Calculated properties

rock-salt TaC (space group Fm-3m)
functional: r²SCAN+rVV10
energy of formation: -0.72 eV per atom
experiment: formation enthalpy = -143.6 kJ/mol (298 K)

rock salt AgF
functional: hybrid DFT (HSE06)
net moment: 0.00 μB per atom

Pb1 Rb1 Sb1 (space group P63mc)
functional: hybrid DFT (HSE06)
theoretical least direct gap: 0.81 eV

rock salt MgS (space group Fm-3m), ε_biax = -1% in the (001) plane
functional: DFT-PBEsol
remark: without LO-TO splitting
top optical phonon: 267 cm⁻¹
experiment: unstrained MgS (Fm-3m): highest zone-centre phonon = 240 cm⁻¹ (infrared spectroscopy)

La1 O4 Ru1 Sr1 (space group I4mm), double counting: following, kelvin: 600
functional: PBEsol+DMFT at 600 K, paramagnetic
paramagnet's gap by DMFT: 0.0 eV
mass enhancement by DMFT: 1.8
electronic heat capacity coefficient γ by DMFT, per formula unit: 22.8 mJ/(mol K²)
paramagnet's largest lasting local moment along one axis by DMFT: 0.5 μB
largest instantaneous local moment along one axis by DMFT: 1.36 μB

Cd1 Cl2 (space group R-3m)
functional: PBE+D3(BJ)
lattice constant a: 3.864 Å
lattice constant c: 17.56 Å
density: 4.021 g/cm³
mean distance to the nearest neighbour: 2.657 Å
shortest distance from Cl to its first shell of neighbours: 2.657 Å
longest distance from Cl to its first shell of neighbours: 2.657 Å
experiment: a = 3.854, c = 17.46 Å (hexagonal), density = 4.05 g/cm³ (given as relative density)

La3SbSe3 (space group R3c)
functional: DFT-PBEsol
theoretical least direct gap: 0.47 eV

Al1 In1 O6 Te1 (space group R3)
functional: hybrid DFT (HSE06)
theoretical least direct gap: 4.00 eV
density: 5.70 g/cm³
energy above competing phases: 72 meV/atom

Bi1 O19 Ta7 (space group P-6c2)
functional: r²SCAN+rVV10
energy of formation: -3.00 eV per atom

AuTlAs (space group P21/c)
functional: r²SCAN+rVV10
shear modulus: 9.9 GPa
Young's modulus: 27.5 GPa

Cr5 Cs6 S8 (space group I4mm)
functional: DFT (r2SCAN)
energy of formation: -1.10 eV per atom

Ag1 As2 Fe1 Na2 (space group P-4m2)
functional: DFT (r2SCAN)
largest atomic moment: 3.34 μB
magnetisation: 0.00 T
lead of parallel spins over the best other order: -252 meV per magnetic atom

RbPb2F5 (space group I4/mcm)
functional: DFT (r2SCAN)
density: 6.48 g/cm³
energy above competing phases: 56 meV/atom
cohesive energy: 3.94 eV/atom

O3-LiCoO2, at 15 GPa
functional: DFT (LDA)
remark: doubtful
hole mass (harmonic mean over directions): 3.134 m_e

cubic BaF2 (space group Fm-3m)
functional: DFT-PBEsol
hole mass (harmonic mean over directions): 3.431 m_e
shear modulus (Hill average): 25.92 GPa
Young's modulus (Hill average): 68.33 GPa
elastic constant C11: 96.61 GPa
elastic constant C12: 45.50 GPa
experiment: shear modulus = 25.49 GPa (fluorite, single crystal, 298 K, Hill average of single-crystal constants, ultrasonic pulse), Young's modulus = 65.8 GPa, C11 = 92.08 GPa (298 K, ultrasonic pulse superposition), C12 = 41.57 GPa (single crystal, 298 K)

purple plague (AuAl2) (space group Fm-3m), +1% biaxial strain in the (001) plane
functional: DFT (r2SCAN)
resistivity times mean free path, ρλ (in the basal plane): 10.00 10⁻¹⁶ Ω m²
resistivity times mean free path, ρλ (along c): 10.57 10⁻¹⁶ Ω m²
energy relative to the unstrained cell: 1.495 meV/atom
mean in-plane stress, positive in tension: 1.302 GPa

NiCu3P2 (space group Pn-3m)
functional: a learned potential, at 300 K with vibrations, on a structure that the potential relaxed and DFT didn't
volume at 300 K with vibrations by a learned potential: 13.31 Å³ per atom

hexagonal Li3P, ε_biax = +2% in the (0001) plane
functional: PBEsol+D3
theoretical smallest direct gap: 2.037 eV

NaLi2F3 (space group I4/mmm), -2% uniaxial strain along [001]
functional: SevenNet-l3i5 (machine-learned potential)
energy relative to the unstrained cell: 1.171 meV/atom
uniaxial stress, positive in tension: -1.887 GPa

Ac1 Ag1 O2 (space group R-3m)
functional: r²SCAN+rVV10
lowest optical vibration: 80 cm⁻¹
highest vibration at Γ, with the longitudinal shift: 617 cm⁻¹
total width of the hyperbolic ranges: 265 cm⁻¹
lowest polar vibration: 80 cm⁻¹

Sb1 V1 (space group Cmcm), double counting: fixed, kelvin: 600
functional: PBEsol+DMFT at 600 K with a fixed double counting, paramagnetic
paramagnet's gap by DMFT: 0.0 eV
paramagnet's largest lasting local moment along one axis by DMFT: 1.9 μB
largest instantaneous local moment along one axis by DMFT: 2.59 μB

BaSrCaSeO6 (space group F-43m)
functional: r²SCAN with independent particles and HSE06's gap
electronic permittivity by independent particles: 3.56
Abbe number: 49.8
spread of the onset of absorption between polarisations: 0.00 eV
absorption coefficient at 589 nm: 0.00 per μm

Cu1 Sc1 Se2 (space group C2/m)
functional: DFT (r2SCAN)
density: 5.33 g/cm³
energy above competing phases: -2 meV/atom
cohesive energy: 4.54 eV/atom
experiment: Cu1 Sc1 Se2 (trigonal, P-3): density = 5.39 g/cm³ (X-ray)

B2 RhAl (space group Pm-3m), -1.5% uniaxial strain along [111], other dimensions held
functional: WC
density of states within about 0.2 eV of the Fermi level: 0.260 states/eV per atom
mean Fermi velocity: 5.283 10⁵ m/s
energy relative to the unstrained cell: 3.304 meV/atom
uniaxial stress, positive in tension: -5.749 GPa

Ge2 Ir1 Li5 (space group P-4m2)
functional: PET-MAD, harmonic, on a structure that the potential relaxed and DFT didn't
lowest optical phonon at Γ (negative if imaginary) by a learned potential: 79 cm⁻¹
highest phonon at Γ without the LO shift by a learned potential: 448 cm⁻¹
lowest phonon among the waves that double the cell (negative if imaginary) by a learned potential: 37 cm⁻¹
most imaginary phonon (negative, or 0 if there is none) by a learned potential: 0 cm⁻¹
top of the phonon spectrum by a learned potential: 464 cm⁻¹
mean phonon frequency by a learned potential: 256 cm⁻¹

Al1 Li1 N4 Si2 (space group Pc)
functional: DFT-PBE
density: 3.06 g/cm³
cohesive energy: 5.59 eV/atom

Ge2 Sn1 Te3 (space group Cm)
functional: PET-OMat-S (machine-learned potential)
energy of formation: -0.16 eV per atom

Pt2 S1 Se1 Te2 (space group P3m1)
functional: DFT-PBEsol
remark: doubtful: it includes the strain energy of another functional's geometry
energy of formation: -0.30 eV per atom

Ca3Ga2N4 (space group Pnnm)
functional: DFT (r2SCAN)
volume: 13.8 Å³ per atom

ordered In0.5Ga0.5N (space group P-4m2)
functional: WC
remark: doubtful: it includes the strain energy of another functional's geometry
energy of formation: -0.20 eV per atom

Ho3Cu3Bi4 (space group I-43d)
functional: DFT-PBE
remark: 4f levels left out
theoretical least direct gap: 0.49 eV

Cr1 F6 Li3 (space group R-3)
functional: r²SCAN+U
energy of formation: -3.13 eV per atom